BiCuOS (P4/nmm): calculated and measured properties

### Lattice constant a
| source | value | notes |
|---|---|---|
| DFT-PBEsol | 3.838 Å | calculated |
| DFT (LDA) | 3.808 Å | calculated |
| lab | 3.869 Å | 293 K, neutron powder diffraction |
| lab | 3.869 Å | - |

### Band gap
| source | value | notes |
|---|---|---|
| rev-vdW-DF2 | 0.50 eV | calculated |
| DFT-PBE | 0.46 eV | calculated |
| HSE06 with spin-orbit coupling | 1.04 eV | calculated |
| optB88-vdW | 0.54 eV | calculated |
| r²SCANh | 1.37 eV | calculated |
| DFT-HSE06 | 1.43 eV | calculated |
| MS-B86bl | 0.61 eV | calculated |
| DFT-r2SCAN | 0.76 eV | calculated |
| DFT-PBEsol | 0.52 eV | calculated |
| r²SCAN+rVV10 | 0.80 eV | calculated |
| GW (G₀W₀@r²SCAN) | 1.00 eV | calculated |
| evGW@r²SCAN | 1.02 eV | calculated |
| HSE06+D3 | 1.63 eV | calculated |
| DFT (LDA) | 0.49 eV | calculated |
| lab | 1.1 eV | tetragonal ZrCuSiAs type, powder, 300 K, UV-Vis diffuse reflectance |
| lab | 1.07 eV | approximate |

### Lattice constant c
| source | value | notes |
|---|---|---|
| DFT (LDA) | 8.418 Å | calculated |
| DFT-PBEsol | 8.482 Å | calculated |
| lab | 8.561 Å | tetragonal ZrSiCuAs type, powder, literature experiment |
| lab | 8.559 Å | tetragonal ZrCuSiAs type, 300 K, powder XRD |